Computed values

Ge₄TeSe₃ (R3m, rhombohedral) / r2SCAN+rVV10 / shear modulus 23.5 GPa / Young's modulus 58.2 GPa / Poisson ratio 0.24 / density 5.56 g/cm³ / hydrostatic bulk modulus 31.0 GPa / universal anisotropy index 4.2 [experiment: Ge4TeSe3 (alloy, P63mc): bulk modulus = 20 GPa (synchrotron powder XRD in a diamond anvil cell)]
Mg₂GaSbN₄ (I4̄, tetragonal), temperature: 300 / r²SCAN / lattice thermal conductivity along c at 300 K by the Boltzmann equation in r2SCAN 58.91 W/(m K)
Ni₆SnSb (P6̄m2, hexagonal) / vdW-DF2 / lowest optical phonon at the zone centre (negative if imaginary) 78.45 cm⁻¹
ErNiSi3 (Cmmm) / r²SCAN / reflectance (450 nm) 51 % / reflectance (550 nm) 51 % / reflectance (633 nm) 50 % / reflectance (650 nm) 50 %
sigma-Ta2Al (P42/mnm) / r²SCAN (remark: metallic, and in good metals electrons carry most of the heat) / bulk over shear modulus 1.74 / longitudinal sound speed 5.08 km/s / transverse sound speed 2.90 km/s / mean sound speed 3.22 km/s / Debye temperature 373 K / minimum lattice thermal conductivity 0.92 W/(m K)
K₂HgGeO₄ (I4̄, tetragonal) / r²SCAN / energy above hull 28 meV/atom / cohesive energy 3.70 eV/atom / density 5.16 g/cm³ / formation energy with spin-orbit coupling -1.522 eV/atom
olivine-type Mg₂SiSe₄, substitutional N on the Se site (N_Se), on the 4c site with fractional coordinates (0.07, 0.25, 0.74) / r2SCAN with HSE06 band edges (remark: further charges may be stable) / transition level above valence band (0/-1) 0.60 eV / transition level below conduction band (0/-1) 2.47 eV
Ce₃B₂N₄ (Immm, orthorhombic), (011)-oriented surface, top layer a half-occupied layer of Ce, then N / r²SCAN / work function 1.9 eV
Hf₆C₃N₂O (C2/m, monoclinic), (100)-oriented surface, 6.8 Å thick layer / r²SCAN / work function 2.4 eV
Sc₂Ir₃Zn (P3̄m1, trigonal) / r²SCAN / quadrupole coupling size (Zn) 2.73 MHz / highest NQR line (Zn) 0.818 MHz
ZnO(112̄0)/CuGaS₂(101) heterojunction / r2SCAN+rVV10 with HSE06 band edges / valence offset (film less substrate) -1.60 eV / conduction offset (film less substrate) -1.27 eV
zirconium disulfide (ZrS₂) (R3̄m, rhombohedral) / r2SCAN+rVV10 shifted to the HSE06 gap / calculated onset above band gap 0.91 eV / onset of direct absorption at 10 per μm 2.61 eV / direct absorption at 589 nm 0.00 per μm / efficiency of an ideal solar cell 0.5 μm thick by direct absorption 7.2 %
Sc₃NiC₄ (Immm, orthorhombic), neutral missing Sc atom (V_Sc), Wyckoff position 2a at (0, 0, 0), Sc-rich limit / r²SCAN / unrelaxed formation energy 4.56 eV / change of net moment 0.0 μB
TaNi₂(001) on a MgO(100) substrate / r2SCAN+rVV10 with HSE06 band edges (remark: this method failed a lab check: a barrier's change between two metals on one substrate) / electron barrier 3.20 eV / hole barrier 3.49 eV
Ca₂Cu₄Ga₃Ge (P4̄m2, tetragonal) / r²SCAN / plasma frequency 5.37 eV / rms Fermi velocity 7.20 ×10⁵ m/s / resistivity times mean free path 13.0 ×10⁻¹⁶ Ω m² / lowest plasma frequency 2.65 eV / highest plasma frequency 6.30 eV / resistivity times mean free path along best axis 9.52 ×10⁻¹⁶ Ω m²
Ba₃Bi₂MgO₉ (P3̄m1, trigonal), electron carriers / r2SCAN+SOC (remark: The undoped crystal's own electrons and holes change the coefficient by 10 μV/K or more up to 10¹⁹ per cm³ at 300 K, up to 10¹⁹ at 600 K and up to 10²⁰ at 900 K, and the second set's often at heavier doping and lower temperature too. Those values hang on the overlap, and on giving electrons and holes the same relaxation time. r2SCAN can close a real gap. HSE06 gives these bands a gap of 0.74 eV) / Seebeck coefficient at 900 K (doping 1e+18 per cm³) -50 μV/K / Seebeck coefficient at 900 K (doping 1e+19 per cm³) -52 μV/K / Seebeck coefficient at 900 K (doping 1e+20 per cm³) -63 μV/K